| Formula | Symmetry | System | Method | Remark | Result | experimental value |
|---|---|---|---|---|---|---|
| Tm2O3 (thulium sesquioxide) | Ia-3, No. 206 | - | r2SCAN | - | C_V,m at 50 K 18.0 J/(mol K); C_V,m at 100 K 44.0 J/(mol K); C_V,m at 200 K 81.5 J/(mol K); C_V,m at 298 K 100.0 J/(mol K); C_V,m at 600 K 117.5 J/(mol K); C_V,m at 1000 K 122.0 J/(mol K) | heat capacity = 116.7 J/(mol K) (298.15 K, evaluated compilation) |
| Nd2Fe17N3 | R-3m, No. 166 | - | r2SCAN | - | ΔE_hull 92 meV per atom; electronic DOS g(E_F) 0.36 per eV per atom; γ_band 18.9 mJ/(mol K²); ρ 7.55 g/cm³; total moment (4f moments not included) 44.80 μB per formula unit | - |
| Ti4S2Se5Te | P3m1, No. 156 | - | PBEsol+DMFT | - | γ 8.16 mJ/(mol K²) | - |
| Zr4RuZn3 | P4/mmm, No. 123 | - | r2SCAN | - | ΔE_hull 16 meV per atom; cohesion energy 4.59 eV atom⁻¹; electronic DOS g(E_F) 0.31 per eV per atom; γ_band 5.84 mJ/(mol K²); ρ 7.60 g/cm³ | - |
| Ca3Ni4As4 | Immm, No. 71 | - | r2SCAN | - | ΔE_hull 1 meV per atom; cohesion energy 4.13 eV atom⁻¹; electronic DOS g(E_F) 0.53 per eV per atom; γ_band 13.8 mJ/(mol K²); ρ 5.59 g/cm³ | - |
| Pd2SO | Fmmm | - | PBEsol | - | coefficient of linear expansion at 300 K averaged over the three principal axes 4.847 ×10⁻⁶ K⁻¹; Grüneisen coefficient at a temperature of 300 K 0.758; C_p at 300 K 85.00 J/(mol K); S_298.15 102.08 J/(mol K) | - |
| AgTiSnS4 | Imma | -2% uniaxial strain along [001] | PBEsol+DMFT | - | γ 9.982 mJ/(mol K²) | - |
| Cu3Al with Pd on 9 of 18 Cu sites and Sn on 1 of 6 Al sites | - | - | r2SCAN | it fails the test of stability | relative formation volume -5.65 %; Δ_fH -0.4845 eV/atom; energy above competing phases 0.0333 eV/atom | - |
| Al10Si2O19 | Pm, No. 6 | - | harmonic phonons in HSE06 (as a correction to r2SCAN's) | - | vibrational entropy at 298 K (HSE06) 375 J/(mol K); HSE06 harmonic constant-volume heat capacity C_V at 298 K 480 J/(mol K); high-to-low edge ratio of the lowest-lying vibrational band gap with the HSE06 hybrid functional (1 for a gapless spectrum) 1.03; ω_max(Γ) (HSE06, no LO-TO splitting) 1239 1/cm; largest imaginary phonon frequency (HSE06, given as negative, 0 if none) 0 1/cm; lowest ω_opt(Γ) from HSE06 (< 0 if imaginary) 67 1/cm | - |
| ZrV2SnSe8 | C2, No. 5 | freestanding sheet, 2-layer stack | PBEsol+DMFT | - | γ 31.61 mJ/(mol K²) | - |
| ZrNiAl | Pnma, No. 62 | - | r2SCAN | - | ΔE_hull 48 meV per atom; cohesion energy 5.27 eV atom⁻¹; electronic DOS g(E_F) 0.66 per eV per atom; γ_band 4.62 mJ/(mol K²); ρ 6.15 g/cm³ | - |
| Fe6GeSi | P4/mmm | - | r2SCAN | - | S_vib at 50 K 9.6 J/(mol K); S_vib at 100 K 50.4 J/(mol K); S_vib at 200 K 142.4 J/(mol K); S_vib at 298 K 211.2 J/(mol K); S_vib at 600 K 344.0 J/(mol K); S_vib at 1000 K 444.0 J/(mol K) | - |
| Cs4Pa3O10 | I4/mmm, No. 139 | - | r2SCAN | - | S_vib at 50 K 61 J/(mol K); S_vib at 100 K 175 J/(mol K); S_vib at 200 K 374 J/(mol K); S_vib at 298 K 517 J/(mol K); S_vib at 600 K 796 J/(mol K); S_vib at 1000 K 1006 J/(mol K) | - |
| Sr2Mg4GaSn3 | P-4m2, No. 115 | - | r2SCAN | - | ΔE_hull 42 meV per atom; cohesion energy 2.77 eV atom⁻¹; electronic DOS g(E_F) 0.32 per eV per atom; γ_band 7.5 mJ/(mol K²); ρ 4.30 g/cm³; formation enthalpy with spin-orbit coupling -0.463 eV atom⁻¹ | - |
| Zr2TiCo6Sn3 | Immm | - | PBEsol+DMFT | - | γ 85.04 mJ/(mol K²) | - |
| RhCu3 (100) | I4/mmm, No. 139 | film 5.5 angstroms in thickness | PBEsol+DMFT | - | γ 15.292 mJ/(mol K²) | - |
| V3Mo | Fm-3m | - | PBEsol+DMFT | - | γ 17.060 mJ/(mol K²) | - |
| Ba12InC18H4 | C2/m | - | r2SCAN+rVV10 | - | ΔE_hull 183 meV per atom; cohesion energy 5.15 eV atom⁻¹; electronic DOS g(E_F) 0.16 per eV per atom; γ_band 13.3 mJ/(mol K²); ρ 4.43 g/cm³ | - |
| HfZr3O | Pm-3m, No. 221 | - | r2SCAN | - | ΔE_hull 38 meV per atom; cohesion energy 6.44 eV atom⁻¹; electronic DOS g(E_F) 0.68 per eV per atom; γ_band 8.05 mJ/(mol K²); ρ 8.34 g/cm³; formation enthalpy with spin-orbit coupling -1.183 eV atom⁻¹ | - |
| SrCaPt | Pnma | - | r2SCAN | - | ΔE_hull 0.0 meV per atom; cohesion energy 3.96 eV atom⁻¹; electronic DOS g(E_F) 0.29 per eV per atom; γ_band 2.07 mJ/(mol K²); ρ 6.30 g/cm³; formation enthalpy with spin-orbit coupling -0.742 eV atom⁻¹ | - |
| Ba3MnHf2O9 | P-3m1 | - | r2SCAN+U | - | C_V,m at 50 K 56 J/(mol K); C_V,m at 100 K 144 J/(mol K); C_V,m at 200 K 255 J/(mol K); C_V,m at 298 K 306 J/(mol K); C_V,m at 600 K 354 J/(mol K); C_V,m at 1000 K 366 J/(mol K) | - |
| LaIn2Sn2 | Cmcm, No. 63 | - | r2SCAN | - | ΔE_hull 82 meV per atom; cohesion energy 3.45 eV atom⁻¹; electronic DOS g(E_F) 0.60 per eV per atom; γ_band 7.10 mJ/(mol K²); ρ 7.35 g/cm³; formation enthalpy with spin-orbit coupling -0.402 eV atom⁻¹ | - |
| In2AlSb3 | I-4m2 | - | PET-OMAD-S (machine-learned potential) | - | lowest optical-branch frequency at the BZ center (negative for an imaginary mode) 45.35 1/cm; coefficient of linear expansion at 300 K averaged over the three principal axes 5.920 ×10⁻⁶ K⁻¹; Grüneisen coefficient at a temperature of 300 K 0.663; C_p at 300 K 143.04 J/(mol K); S_298.15 243.18 J/(mol K) | - |
| CuMnCl4 | P2/m, No. 10 | - | r2SCAN+U+rVV10 | - | ΔE_hull 39 meV per atom; electronic DOS g(E_F) 0.42 per eV per atom; γ_band 6.00 mJ/(mol K²); ρ 3.33 g/cm³ | - |
| Cu2InGaTe2Se2 | C2, No. 5 | - | r2SCAN+rVV10 | - | C_V,m at 50 K 80.0 J/(mol K); C_V,m at 100 K 144.0 J/(mol K); C_V,m at 200 K 182.4 J/(mol K); C_V,m at 298 K 191.2 J/(mol K); C_V,m at 600 K 197.6 J/(mol K); C_V,m at 1000 K 198.4 J/(mol K) | - |
| Zr4Zn2In5 | P2/m, No. 10 | - | r2SCAN | - | ΔE_hull 13 meV per atom; cohesion energy 3.82 eV atom⁻¹; electronic DOS g(E_F) 0.28 per eV per atom; γ_band 7.3 mJ/(mol K²); ρ 7.74 g/cm³ | - |
| SrNi2Sn2 | P4/nmm, No. 129 | - | r2SCAN | - | ΔE_hull 22 meV per atom; cohesion energy 3.93 eV atom⁻¹; electronic DOS g(E_F) 0.57 per eV per atom; γ_band 6.65 mJ/(mol K²); ρ 7.09 g/cm³; formation enthalpy with spin-orbit coupling -0.403 eV atom⁻¹ | - |
| AgInSiSe4 | I-4, No. 82 | - | r2SCAN+rVV10 | - | C_V,m at 50 K 68.6 J/(mol K); C_V,m at 100 K 114.8 J/(mol K); C_V,m at 200 K 150.5 J/(mol K); C_V,m at 298 K 162.4 J/(mol K); C_V,m at 600 K 171.5 J/(mol K); C_V,m at 1000 K 173.6 J/(mol K) | - |
| Ti2V2CN3 | Cmmm, No. 65 | +2.4% uniaxial deformation along [001] | PBEsol+DMFT | - | γ 13.576 mJ/(mol K²) | - |
| La2MgGeO6 | R-3, No. 148 | - | a learned potential, harmonic, at constant volume, without any electrons' part, on a structure that the potential relaxed and DFT didn't | - | harmonic heat capacity at 298 K by a learned potential 191 J/(mol K) | - |
| Cu5GaO3S | P21/c | - | PET-MAD, harmonic, at constant volume, on a structure that the potential relaxed and DFT didn't | - | harmonic heat capacity at 298 K by a learned potential 209 J/(mol K) | - |
| Tl3Ca2USe6 | C2/m, No. 12 | - | r2SCAN+rVV10 | - | C_V,m at 50 K 151 J/(mol K); C_V,m at 100 K 236 J/(mol K); C_V,m at 200 K 281 J/(mol K); C_V,m at 298 K 290 J/(mol K); C_V,m at 600 K 298 J/(mol K); C_V,m at 1000 K 299 J/(mol K) | - |